DFT results

HSE run on Ag6ScF12 (#148) finished: theoretical least direct gap = 0.22 eV
HSE run on SrGe2O5 (#15) finished: theoretical least direct gap = 4.85 eV
HSE run on Ca2PtO4 (#189) finished: theoretical least direct gap = 3.07 eV, density = 6.64 g/cm³, energy above competing phases = 57 meV/atom
optB86b-vdW run on LiGaSe2 (lithium gallium selenide) (#33) finished: theoretical least direct gap = 2.05 eV [measured: band gap 3.65 eV (single crystal, 298 K)]
HSE run on ZnGaF5 (#71) finished: theoretical least direct gap = 6.90 eV, theoretical band gap with spin-orbit coupling = 6.55 eV
HSE run on Cr2MoO6 (P42/mnm) finished: theoretical least direct gap = 2.32 eV
HSE run on BeB2CN4 (#8) finished: theoretical least direct gap = 4.80 eV
HSE run on UVI6 (#12) finished: theoretical least direct gap = 2.42 eV
HSE run on Ba6Ti5OS15 (#20) finished: theoretical least direct gap = 1.50 eV, theoretical band gap with spin-orbit coupling = 1.50 eV
HSE run on CsLiMnS2 (#119) finished: theoretical least direct gap = 3.93 eV
r²SCAN run on NdAl3(BO3)4 (neodymium aluminum borate) (#155) (remark: 4f levels left out) finished: theoretical least direct gap = 6.01 eV
HSE run on Cd2SeS (#122) finished: theoretical least direct gap = 1.75 eV, theoretical band gap with spin-orbit coupling = 1.67 eV, density = 5.14 g/cm³, energy above competing phases = 5 meV/atom
HSE run on TlNdBr4 (#15) (remark: 4f levels left out) finished: theoretical least direct gap = 4.62 eV, theoretical band gap with spin-orbit coupling = 4.39 eV, theoretical least direct gap with spin-orbit coupling = 4.57 eV
HSE run on RbInTe2 (I4/mcm) finished: theoretical least direct gap = 2.17 eV, theoretical band gap with spin-orbit coupling = 1.58 eV
HSE run on Ba4Te3S (Pmmm) finished: theoretical least direct gap = 2.27 eV, theoretical band gap with spin-orbit coupling = 2.04 eV, theoretical least direct gap with spin-orbit coupling = 2.04 eV
HSE run on RbAg2U2S6 (#2) finished: theoretical least direct gap = 0.49 eV
HSE run on Ag4TiS4 (#121) finished: theoretical least direct gap = 1.86 eV, theoretical band gap with spin-orbit coupling = 1.74 eV
r2SCAN0 run on Sr2CuO2Br2 (I4/mmm) finished: theoretical least direct gap = 4.91 eV
HSE run on Y6MoO12 (#148) finished: theoretical least direct gap = 3.72 eV
HSE run on SnO2 (tin dioxide) (#43) finished: theoretical least direct gap = 3.52 eV [measured: SnO2 (P42/mnm): band gap 3.6 eV (n-type)]
HSE run on Cs2KGa3F12 (#166) finished: theoretical least direct gap = 8.12 eV, theoretical band gap with spin-orbit coupling = 8.08 eV
GW (G₀W₀@r2SCAN) run on CaZnO2 (#33) finished: theoretical least direct gap = 4.39 eV, quasiparticle weight at valence top = 0.76, quasiparticle weight at conduction bottom = 0.84, theoretical band gap with spin-orbit coupling = 4.39 eV, theoretical least direct gap with spin-orbit coupling = 4.39 eV
HSE run on NaAg2SbCl6 (#146) finished: theoretical least direct gap = 4.21 eV, theoretical band gap with spin-orbit coupling = 3.92 eV, theoretical least direct gap with spin-orbit coupling = 4.02 eV
HSE run on C16H12F2N2O (#2) finished: theoretical least direct gap = 2.96 eV, theoretical band gap with spin-orbit coupling = 2.89 eV
HSE run on BaGaTaO5 (#15) finished: theoretical least direct gap = 5.11 eV, theoretical band gap with spin-orbit coupling = 5.01 eV, theoretical least direct gap with spin-orbit coupling = 5.08 eV
r2SCAN+rVV10 run on ScAlCl6 (#5) finished: theoretical least direct gap = 4.23 eV
HSE run on KUSe2Cl (#11) finished: theoretical least direct gap = 2.46 eV
r²SCAN run on BaAg2F4 (#62) finished: theoretical least direct gap = 1.85 eV
HSE run on TaO2(OH) (#1) finished: theoretical least direct gap = 4.38 eV, theoretical band gap with spin-orbit coupling = 4.22 eV, theoretical least direct gap with spin-orbit coupling = 4.37 eV [measured: TaO2(OH) (phase not stated): optical gap 4.7 eV (powder, described as N-doped, UV-vis diffuse reflectance)]
r²SCAN run on Zn2InGaO5 (#194) finished: theoretical least direct gap = 1.82 eV [measured: band gap 3.23 eV (powder, optical gap)]
HSE run on CsK2LiH4 (#63) finished: theoretical least direct gap = 4.39 eV, theoretical band gap with spin-orbit coupling = 4.39 eV
HSE run on C12H13CuN3O8 (#2) finished: theoretical least direct gap = 3.65 eV